Simulation summary

| Formula | Space group | System | experiment | Theory | r2SCAN harmonic phonon heat capacity at 298 K [J/(mol K)] |
|---|---|---|---|---|---|
| Ni2N | P4/mmm | - | - | r2SCAN, harmonic, at constant volume | 61.2 |
| orthorhombic ordered In₀.₅Ga₀.₅N | No. 33 | - | - | r2SCAN, harmonic, at constant volume | 37.0 |
| tetragonal Mo₄Ta | No. 139 | - | - | r2SCAN, harmonic, at constant volume | 115.5 |
| MoTc4Si3 | I4/mcm | - | - | r2SCAN, harmonic, at constant volume | 176.8 |
| monoclinic ZrHf₄C₄ | No. 12 | - | - | r2SCAN, harmonic, at constant volume | 173.7 |
| tetragonal LaSr₁₂Ba₄AsS₁₆ | No. 87 | - | - | r2SCAN+rVV10, harmonic, at constant volume | 806 |
| monoclinic MgBa₂Li₆ | No. 12 | - | - | r2SCAN+rVV10, harmonic, at constant volume | 210.6 |
| orthorhombic Ga₃CoYGe | No. 63 | element: Ga | - | r2SCAN, harmonic, at constant volume | 141.6 |
| tetragonal Al₂CuAgTe₄ | No. 82 | - | - | r2SCAN, harmonic, at constant volume | 188.0 |
| pyrochlore La2Hf2O7 | Fd-3m | element: La | heat capacity 229.4 J/(mol K) (298.15 K, adiabatic calorimetry) | r2SCAN, harmonic, at constant volume | 222 |
| Li2BaI4 | Cccm | - | - | r2SCAN, harmonic, at constant volume | 167.3 |
| pyrochlore Hf₂Er₂O₇ | - | - | - | r2SCAN, harmonic, at constant volume | 218 |
| Sc2TiN2 | Immm | - | - | r2SCAN, harmonic, at constant volume | 98.5 |
| cubic ZrAg₃Te₄ | No. 215 | - | - | r2SCAN, harmonic, at constant volume | 194.4 |
| orthorhombic SnMgO₂F₂ | No. 47 | element: Sn | - | r2SCAN, harmonic, at constant volume | 116.4 |
| tetragonal Cu₃Ta | No. 129 | - | - | r2SCAN, harmonic, at constant volume | 94.8 |